Computed values

Formula & Symmetry & System & Theory & Remark & Calculated bandgap [eV] & experimental value \\
\hline
Cs2UNpS4 (cesium uranium neptunium sulfide) & P2/m, No. 10 & - & HSE & - & 0.52 & - \\
ordered Sr0.5Ca0.5Sn3 & R-3m, No. 166 & - & r²SCAN & - & 0.00 & - \\
Pd5AuC2 (palladium gold carbide) & C2, No. 5 & cell parameters taken from NiPd5C2 & HSE & - & 0.00 & - \\
Hf-Ta-Ru compound Hf3TaRu2 & P4/mmm, No. 123 & - & r²SCAN & - & 0.00 & - \\
KH2PO4 (potassium dihydrogen phosphate) & Fdd2, No. 43 & - & GGA-PBEsol & - & 5.67 & KH2PO4 (I-42d): band gap 6.95 eV (298 K) \\
K2Au2ZrTe4 & P2 & C222 order with 50% unlike pairs & B1WC & - & 1.45 & - \\
SrPdTe (strontium palladium telluride) & F-43m, No. 216 & - & HSE & - & 0.96 & - \\
CTe2 (carbon ditelluride) & Pbcn, No. 60 & - & GW (G0W0@r2SCAN) & - & 2.35 & - \\
Rb2NaCrO4 & P21 & - & HSE & - & 2.46 & - \\
Mn-Ir-Rh-Sn compound MnIrRhSn & Pmmm, No. 47 & - & MS-B86bl & not the ground state & 0.00 & - \\
BaTi2O5 (barium dititanate) & C2, No. 5 & - & HSE & - & 3.65 & band gap 3.4 eV (single crystal, optical absorption edge) \\
ZnRhF7 (zinc rhodium fluoride) & Imma, No. 74 & - & r²SCAN & - & 0.46 & - \\